formula & method & conventional cell volume [Å³] \\
\hline
Sb2Ti (CuAl2 type, I4/mcm, 12 atoms per cell) & experiment & 258.5 \\
C10H26IKN2O6 (P-1, Z = 1, 293 K, diffraction) & experiment & 440.7 \\
InN (wurtzite, P63mc, 4 atoms per cell) & experiment & 61.97 \\
Ag3SbS3 (pyrargyrite, R3c, hexagonal axes, Z = 6) & experiment & 922.2 \\
Pb2Pd (CuAl2 type (C16), I4/mcm, 12 atoms per cell) & experiment & 272.3 \\
K2ZrSi3O9 (P63/m, Z = 2, diffraction) & experiment & 424.2 \\
Cr2S3 (hexagonal, P-31c, 20 atoms per cell) & experiment & 342.1 \\
RbErO2 (R-3m, hexagonal axes, 12 atoms per cell, diffraction) & experiment & 200 \\